DFT results

formula, symmetry, system, theory, remark, result, expt.
La₂Pd₂GeAs, "P6̄m2, hexagonal", -, r2SCAN meta-GGA, -, La-site Vzz -2.71 ×10²¹ V/m²; electric field gradient asymmetry η at the lanthanum nucleus 0.00; magnitude of the La quadrupole coupling constant 13.5 MHz; La NQR frequency ν_NQR (highest line) 2.89 MHz; Ge-site Vzz -3.14 ×10²¹ V/m²; electric field gradient asymmetry η at the germanium nucleus 0.00, -
chalcopyrite CuAlS₂, -, sulfur self-interstitial, r2SCAN with HSE06 band edges, further charges may be stable, number of singly occupied orbitals in the 0 charge state 0.00; number of singly occupied orbitals in the -1 charge state 1; number of singly occupied orbitals in the -2 charge state 0.00, -
V2NiGe, P4/mmm, -, r2SCAN meta-GGA, -, net spin moment 0.00 μB/atom, -
ScCuGe (scandium copper germanide), "F4̄3m, cubic", -, "Meep, on r2SCAN", -, ER of the wire-grid polarizer (WGP) at 365 nm 35.6 dB; transmission of the wire grid at 365 nm 64 %, -
BeMoO₄ (beryllium molybdenum oxide), "P3₁21, trigonal", -, r2SCAN meta-GGA, -, volume 14.3 Å³/atom, -
Y2Ni7, R-3m, -, r2SCAN meta-GGA, -, volume 13.8 Å³/atom, -
TiSb2, C2/m, -, r2SCAN meta-GGA, -, ⟨q_Bader⟩(Ti) 1.25 e; ⟨q_Bader⟩(Sb) -0.63 e, -
Ba₂Ca₂Bi₂Se (barium calcium bismuth selenide), "I4/mmm, tetragonal", -, r2SCAN+rVV10, -, effective mass of holes in the a–b plane 0.94 m0; hole effective mass along c 0.26 m0, -
Rb₃NaTh₂S₆ (rubidium sodium thorium sulfide), "C2/m, monoclinic", -, r2SCAN+rVV10, -, electron effective mass m* 0.93 m0, -
ZrNbSnS₆ (zirconium niobium tin sulfide), "P3̄1c, trigonal", -, HSE06+D3(BJ), -, calculated band-gap energy 0.00 eV, -
FrGaSe₂ (francium gallium selenide), "C2/c, monoclinic", -, r2SCAN+rVV10, -, volume 34.4 Å³/atom, -
TaMn2, P63/mmc, -, r2SCAN meta-GGA, -, bulk elastic modulus 119 GPa, -
graphite (C), P63/mmc, dilute Ru solute, r2SCAN+rVV10, it replaces C, heat of solution ΔH_sol from the pure element 5.31 eV; ΔH_sol at saturation 5.31 eV; relaxation volume ΔV_rel 5.5 Å³ per solute atom, -
HfTaGe (hafnium tantalum germanide), "I4/mmm, tetragonal", -, v2-sregTM, -, DOS near EF (about ±0.4 eV) 0.452 states/eV per atom, -
MnNi₆As (manganese nickel arsenide), "P4/mmm, tetragonal", -, r2SCAN meta-GGA, -, "relative change in magnetic moment per unit volumetric strain, (dM/M)/(dV/V) 0.82; incompressibility K 190 GPa", -
zinc-blende InAs, F-43m, -, HSE06 hybrid DFT, -, bulk elastic modulus 58 GPa, bulk modulus 57.9 GPa (from measured elastic constants)
CaH₄C₄O₆, "C222₁, orthorhombic", -, r2SCAN meta-GGA, -, mean on-site interatomic force constant (IFC) for Ca 122 N/m; mean on-site interatomic force constant (IFC) for H 234 N/m; mean on-site interatomic force constant (IFC) for C 818 N/m; mean on-site interatomic force constant (IFC) for O 446 N/m, -
monoclinic GeS₂(001) on tetragonal BaS₃(101), -, -, r2SCAN+rVV10, -, ideal work of separation (W_sep) 0.28 J/m²; smallest cross-interface atomic separation 3.00 Å; potential step due to the interface dipole 0.04 eV, -
Ag₂PbSnF₈ (silver lead tin fluoride), "P2/m, monoclinic", -, r2SCAN meta-GGA, -, me* (7° from c*) 0.65 m0; electron m* at 7° relative to the a axis 0.93 m0; electron mass parallel to the b-axis 1.8 m0, -
trigonal SrMg₂As₂(0001)/cubic LaAlO₃(110) heterostructure, -, -, r2SCAN+rVV10 with HSE06 band edges, -, valence band offset ΔEv (positive if lower in the substrate) 3.48 eV; conduction band offset ΔEc (positive if lower in the substrate) 0.474 eV, -
La₂Rh₃Ir₂B₄ (lanthanum rhodium iridium boride), "Fmmm, orthorhombic", -, r2SCAN meta-GGA, -, average Bader volume of La 19.5 Å^3; average Bader volume of Rh 16.5 Å^3; average Bader volume of Ir 18.1 Å^3; average Bader volume of B 8.4 Å^3, -
Sr₂LaNbN₄ (strontium lanthanum niobium nitride), "Pmn2₁, orthorhombic", -, r2SCAN meta-GGA, -, largest electro-optic tensor element rij 7.45 pm/V; maximum n³r 99.8 pm/V; largest electro-optic n³r normalised to the permittivity along the field 5.73 pm/V, -
BaCu₂InS₄ (barium copper indium sulfide), "I222, orthorhombic", -, PET-OMat-S (machine-learned potential), -, wavenumber of the lowest-lying optical phonon at the Brillouin zone centre (negative if imaginary) 37.55 cm-1, -
Sc-Ir-Zn compound Sc₂IrZn, "P4/mmm, tetragonal", -, r2SCAN meta-GGA, -, "CIE 1976 lightness 74; CIELAB a* (+ red, − green) 3; CIELAB yellow-blue coordinate b* 6; C* 7", -
W-Pd-Cu compound WPd₄Cu, "Pmmm, orthorhombic", -, r2SCAN meta-GGA, -, intraband plasma frequency 5.23 eV; root-mean-square Fermi velocity 5.42 ×10⁵ m/s; ρλ 10.3 ×10⁻¹⁶ Ω m²; minimum plasma frequency 4.12 eV; maximum plasma energy ħω_p 6.61 eV; figure of merit ρλ along the optimal transport axis 6.80 ×10⁻¹⁶ Ω m², -
KMgCuSe₂ (potassium magnesium copper selenide), "P2/c, monoclinic", -, PET-OMat-S (machine-learned potential), -, wavenumber of the lowest-lying optical phonon at the Brillouin zone centre (negative if imaginary) -42.42 cm-1, -
RbTlPuCl₆ (rubidium thallium plutonium chloride), "Cc, monoclinic", -, r2SCAN+U, -, calculated band-gap energy 1.63 eV, -
Na2Li2Ba5Pb2Sb4, P-3m1, -, HSE06 with spin-orbit coupling, -, HSE06+SOC band gap 0.24 eV, -
Cu₃AsSe₂S₂, "Fmm2, orthorhombic", hole carriers, r2SCAN with spin–orbit coupling, "The undoped crystal's own electrons and holes change the coefficient by 10 μV/K or more up to 10²¹ per cm³ at 300 K, up to 10²¹ at 600 K and up to 10²¹ at 900 K, and the second set's often at heavier doping and lower temperature too. Those values hang on the overlap, and on giving electrons and holes the same relaxation time. r2SCAN can close a real gap", Seebeck coefficient at 300 K and a carrier concentration of 1e+18 cm⁻³ 29 μV K⁻¹; Seebeck coefficient at 300 K and a carrier concentration of 1e+19 cm⁻³ 30 μV K⁻¹; Seebeck coefficient at 300 K and a carrier concentration of 1e+20 cm⁻³ 32 μV K⁻¹; Seebeck coefficient at 300 K and a carrier concentration of 1e+21 cm⁻³ 36 μV K⁻¹, -
ordered AgGa₁.₅Al₁.₅, "R32, rhombohedral", -, PET-OMAD-S (machine-learned potential), -, wavenumber of the lowest-lying optical phonon at the Brillouin zone centre (negative if imaginary) 47.04 cm-1, -
YAsS, "Pnma, orthorhombic", "(001) surface plane, YAsS termination above YAsS", r2SCAN meta-GGA, -, isotropic surface stress f (tensile positive) 0.4 N/m, -
Rh-Cd-In compound Rh₂CdIn₃, "Fmmm, orthorhombic", -, r2SCAN meta-GGA, doubtful: the reference from which the result counts may be unsound, energy relative to the composition-weighted average of RhIn₂ and RhCd₂ in their I4/mcm forms -48.26 meV per atom, -